{"formula": "Co5IrNi3", "sg": "P31m", "xc": "PBEsol+DMFT", "Sommerfeld coefficient [mJ/(mol K²)]": 119.25}
{"formula": "(110) NiCuAl2 surface", "sg": "Fm-3m, No. 225", "case": "4.1 Å film", "xc": "PBEsol+DMFT", "Sommerfeld coefficient [mJ/(mol K²)]": 3.148}
{"formula": "ZrWCoSi2", "sg": "I-4m2, No. 119", "case": "+1.5% biaxial strain in the (110) plane", "xc": "PBEsol+DMFT", "Sommerfeld coefficient [mJ/(mol K²)]": 26.240}
{"formula": "RuRh", "sg": "P-6m2", "xc": "PBEsol+DMFT", "Sommerfeld coefficient [mJ/(mol K²)]": 6.392}
{"formula": "V2NiAl2B2", "sg": "Cmmm, No. 65", "case": "-2% biaxial strain in the (001) plane", "xc": "PBEsol+DMFT", "Sommerfeld coefficient [mJ/(mol K²)]": 11.522}
{"formula": "BaPbTaNbO6", "sg": "F-43m, No. 216", "xc": "PBEsol+DMFT", "Sommerfeld coefficient [mJ/(mol K²)]": 12.45}
{"formula": "CoCu2Al3", "sg": "P-3m1, No. 164", "case": "on the lattice of PtCu2Al3", "xc": "PBEsol+DMFT", "Sommerfeld coefficient [mJ/(mol K²)]": 5.376}
{"formula": "CuNiO2", "sg": "R-3m, No. 166", "xc": "PBEsol+DMFT", "Sommerfeld coefficient [mJ/(mol K²)]": 36.972}
{"formula": "Nb12MoW3", "sg": "I4/mmm, No. 139", "case": "+1% biaxial strain in the (001) plane", "xc": "PBEsol+DMFT", "Sommerfeld coefficient [mJ/(mol K²)]": 45.84}
{"formula": "L10 CoNi", "case": "started as Cmmm", "xc": "PBEsol+DMFT", "Sommerfeld coefficient [mJ/(mol K²)]": 39.88}
{"formula": "TiTaGe", "sg": "P4/nmm, No. 129", "xc": "PBEsol+DMFT", "Sommerfeld coefficient [mJ/(mol K²)]": 4.926}
{"formula": "CoPtAs", "sg": "P4/nmm, No. 129", "xc": "PBEsol+DMFT", "Sommerfeld coefficient [mJ/(mol K²)]": 2.616}
{"formula": "PdAuSb2", "sg": "P-3m1, No. 164", "xc": "PBEsol+DMFT", "Sommerfeld coefficient [mJ/(mol K²)]": 3.840}
{"formula": "CoPtSi4", "sg": "P4/mmm", "case": "at 3 GPa", "xc": "PBEsol+DMFT", "Sommerfeld coefficient [mJ/(mol K²)]": 3.048}
{"formula": "Fe3Rh5", "sg": "P4/mmm, No. 123", "xc": "PBEsol+DMFT", "Sommerfeld coefficient [mJ/(mol K²)]": 102.96}
{"formula": "SrNiAs2", "sg": "Cmcm, No. 63", "xc": "PBEsol+DMFT", "Sommerfeld coefficient [mJ/(mol K²)]": 2.816}
{"formula": "Y2Ni2Al", "sg": "Immm, No. 71", "xc": "PBEsol+DMFT", "Sommerfeld coefficient [mJ/(mol K²)]": 8.960}
{"formula": "TiRe2S4Se2", "sg": "P3m1, No. 156", "xc": "PBEsol+DMFT", "Sommerfeld coefficient [mJ/(mol K²)]": 12.834}
{"formula": "NbV4Mn5", "sg": "P4/mmm, No. 123", "xc": "PBEsol+DMFT", "Sommerfeld coefficient [mJ/(mol K²)]": 11.08}
{"formula": "Y2MoAl3", "sg": "R-3m, No. 166", "xc": "PBEsol+DMFT", "Sommerfeld coefficient [mJ/(mol K²)]": 13.206}
{"formula": "V3Co4Ga", "sg": "Fmmm", "xc": "PBEsol+DMFT", "Sommerfeld coefficient [mJ/(mol K²)]": 81.84}
{"formula": "Nb4Mn3Fe", "sg": "Pmmm, No. 47", "case": "-1.6% biaxial strain in the (010) plane", "xc": "PBEsol+DMFT", "Sommerfeld coefficient [mJ/(mol K²)]": 22.944}
{"formula": "MnMo7", "sg": "P4/mmm, No. 123", "case": "+0.8% biaxial strain in the (100) plane", "xc": "PBEsol+DMFT", "Sommerfeld coefficient [mJ/(mol K²)]": 29.776}
{"formula": "V2Al3", "sg": "C2/m, No. 12", "case": "-2% uniaxial strain along [001]", "xc": "PBEsol+DMFT", "Sommerfeld coefficient [mJ/(mol K²)]": 5.795}
{"formula": "Zr2Co2Al", "sg": "C2/m, No. 12", "xc": "PBEsol+DMFT", "Sommerfeld coefficient [mJ/(mol K²)]": 13.150}
{"formula": "C15 TiCo2", "sg": "Fd-3m, No. 227", "xc": "PBEsol+DMFT", "Sommerfeld coefficient [mJ/(mol K²)]": 15.075}
{"formula": "Hf4NbWSe6Te6", "sg": "P1, No. 1", "xc": "PBEsol+DMFT", "Sommerfeld coefficient [mJ/(mol K²)]": 18.04}
{"formula": "(110) TiTaNbRh surface", "sg": "F-43m, No. 216", "case": "4.5 Å film", "xc": "PBEsol+DMFT", "Sommerfeld coefficient [mJ/(mol K²)]": 9.292}
{"formula": "fluorite-type CoSi2", "case": "+1% biaxial strain in the (110) plane", "measured": "unstrained CoSi2 (Fm-3m): Sommerfeld coefficient = 3.69 mJ/(mol K²) (low-temperature specific heat)", "xc": "PBEsol+DMFT", "Sommerfeld coefficient [mJ/(mol K²)]": 2.658}
{"formula": "ZrNbMn2", "sg": "P4/mmm, No. 123", "xc": "PBEsol+DMFT", "Sommerfeld coefficient [mJ/(mol K²)]": 12.736}
{"formula": "SrPd2As2", "sg": "I4/mmm, No. 139", "measured": "Sommerfeld coefficient = 6.45 mJ/(mol K²) (at low temperatures, from the normal-state heat capacity, on a single crystal)", "xc": "PBEsol+DMFT", "Sommerfeld coefficient [mJ/(mol K²)]": 4.570}
{"formula": "VMoN", "sg": "P4/nmm", "case": "on the lattice of TaMoN", "xc": "PBEsol+DMFT", "Sommerfeld coefficient [mJ/(mol K²)]": 7.746}